Calculated properties

As measured, ZnCu2SiTe4 (stannite, I-42m) has a density of 5.77 g/cm³ (300 K, X-ray).
Task: estimate the r2SCAN+rVV10 result for kesterite ZnCu2SiTe4.
Answer: ρ_calc 5.80 g/cm3, energy relative to competing phases 6 meV/atom and cohesive energy per atom 3.31 eV/atom

Task: estimate the r²SCAN result for HCdOBr [P63mc] (remark: doubtful: it includes the strain energy of another functional's geometry).
Answer: E_f -1.17 eV/atom

Q: What does PW91 give for monoclinic Al2Y2SiGe [C2/m] (m/n superlattice, m = 2, n = 2)?
A: The density of states N(E) averaged over approximately EF ± 0.4 eV is 0.304 states/eV per atom.

When V2PbO6 (Pnma) is measured, the density is 5.88 g/cm³.
Q: What does r²SCAN give for trigonal V2PbO6 [P-31m]?
A: The ρ_calc is 5.91 g/cm3, the energy relative to competing phases is 67 meV/atom and the cohesive energy per atom is 5.48 eV/atom.

As measured, NbNaSe2 (P63/mmc) has a volume of 20.10 Å³/atom (diffraction).
Task: estimate the LDA result for hexagonal NbNaSe2 [P63/mmc].
Answer: volume 19.4 Å³/atom

Q: What does GGA-PBE give for orthorhombic PtTmSi [Pnma]?
A: The E_f is -1.21 eV/atom.

Task: estimate the an optimally tuned hybrid (PBE-based, with a spin-orbit correction) result for monoclinic SrHgC2O6 [P21/c].
Answer: theoretical difference between the minimum direct gap and the fundamental gap with the optimally tuned hybrid functional 0.15 eV

Task: estimate the GGA-PBEsol result for VIr3 [Pm-3m].
Answer: density of states N(E) averaged over approximately EF ± 0.4 eV 0.661 states/eV per atom, G_VRH 238.0 GPa, isotropic Young's modulus in the Voigt–Reuss–Hill (VRH) scheme 584.2 GPa, elastic tensor component C11 595.5 GPa, elastic tensor component C12 237.7 GPa and elastic tensor component C44 288.2 GPa

Q: What does r²SCAN give for cubic Ir3Th [Pm-3m]?
A: The ρ_calc is 19.03 g/cm3, the cohesive energy per atom is 7.43 eV/atom and the electronic DOS g(EF) is 0.582 per eV per atom.

Q: What does GGA-PBEsol give for a 0.65 µm, 1×10¹⁵ cm⁻³ doped AlP layer?
A: The formation energy with respect to the binary compounds is 0.0 meV/atom.

Task: estimate the r2SCAN with spin-orbit coupling result for trigonal InPb2S2Cl [P3m1].
Answer: Rashba parameter at the VBM (r2SCAN) 0.36 eV Å and valley splitting energy at the top of the valence band with the r2SCAN meta-GGA 0.000 meV

Task: estimate the r2SCAN+rVV10 result for HeAlF3 [Pm-3m].
Answer: ρ_calc 3.11 g/cm3, energy relative to competing phases 31 meV/atom and cohesive energy per atom 4.38 eV/atom

Task: estimate the HSE result for tetragonal MoBeO4 [I-4].
Answer: theoretical minimum direct band gap 5.70 eV

Task: estimate the r²SCAN result for tetragonal TaMgBiO6 [P-421m].
Answer: ρ_calc 7.79 g/cm3, energy relative to competing phases 41 meV/atom and cohesive energy per atom 5.47 eV/atom

Task: estimate the GGA-PBE result for cubic Na4HI3 [Pm-3m].
Answer: mean electronic dielectric constant ε∞ 3.310, n∞ (orientational average) 1.819 and birefringence (ne − no) 0.000

Q: What does GGA-PBE give for tetragonal MoNCl3 [I4/m]?
A: The total magnetic moment per atom is 0.00 μB per atom.

Q: What does LDA give for the (10-10) surface of MoGe [P6/mmm] (10.9 Å film)?
A: The theoretical energy gap is 0.00 eV.

Measurements on Ni4TmB (P6/mmm) find a volume of 12.28 Å³/atom (diffraction).
Q: What does GGA-PBE give for hexagonal Ni4TmB [P6/mmm]?
A: The volume is 12.3 Å³/atom.

Q: What does r²SCAN give for rhombohedral Ta2Ti2La2N5 [R-3m]?
A: The E_f is -1.44 eV/atom.

Q: What does r2SCAN+rVV10 give for rhombohedral (C3H9S)2(B12H12) [R-3]?
A: The ρ_calc is 0.85 g/cm3, the energy relative to competing phases is 74 meV/atom and the cohesive energy per atom is 4.13 eV/atom.

Measurements on (Na2O)0.25(B2O3)0.75 (alloy, amorphous) find a density of 2.266 g/cm³ (annealed glass, batch composition, Archimedes in kerosene).
Task: estimate the GGA-PBE result for monoclinic NaB3O5 [Cc] (spin polarisation off).
Answer: ρ_calc 2.24 g/cm3 and cohesive energy per atom 6.29 eV/atom

Q: What does r²SCAN give for tetragonal Hg4NaF5 [I4/mmm]?
A: The theoretical energy gap is 0.54 eV.

Q: What does r2SCAN+rVV10 give for orthorhombic InHgSbTe [Pmm2]?
A: The volume is 35.0 Å³/atom.

In the lab, CuGaO2 (R-3m) shows a density of 6.034 g/cm³ (X-ray).
Task: estimate the r2SCAN+rVV10 result for delafossite CuGaO2 [R-3m].
Answer: ρ_calc 6.36 g/cm3, energy relative to competing phases -12 meV/atom and cohesive energy per atom 4.77 eV/atom

Task: estimate the PET-OMat-S (machine-learned potential) result for cubic B4PN3 [P-43m].
Answer: E_f -0.59 eV/atom

Q: What does BLYP give for AlB2N2P [P3m1]?
A: The elastic tensor component C33 is 486.1 GPa, the elastic tensor component C44 is 102.1 GPa, the Poisson's ratio (Voigt–Reuss–Hill average) is 0.261, the polycrystalline longitudinal sound velocity is 10.36 km s⁻¹, the polycrystalline transverse sound velocity is 5.894 km s⁻¹ and the Debye characteristic temperature from elastic data is 901.9 K.

Task: estimate the r²SCAN result for Fe3ZnC [R-3m].
Answer: ρ_calc 7.18 g/cm3, energy relative to competing phases 97 meV/atom, cohesive energy per atom 4.53 eV/atom and electronic DOS g(EF) 0.34 per eV per atom

Q: What does HSE give for orthorhombic NbO2Br [Pnma]?
A: The theoretical minimum direct band gap is 2.83 eV.

Task: estimate the r2SCAN+D3(BJ) result for a two-dimensional (2D) nanosheet of monoclinic InBr3 [C2/m] (2-layer stack).
Answer: cleavage energy Ecl 0.18 J/m²

Task: estimate the r2SCAN, for one domain at 0 K result for monoclinic TaMgSrN3 [Cc].
Answer: absolute c-axis piezoelectric strain coefficient d33 7.1 pC/N

Q: What does GGA-PBEsol give for orthorhombic Bi2La [Cmce]?
A: The volume is 31.8 Å³/atom.

As measured, NbSi2 (P6222) has a formation enthalpy of -32.1 kcal/mol (298 K).
Q: What does r²SCAN give for hexagonal NbSi2?
A: The E_f is -0.54 eV/atom.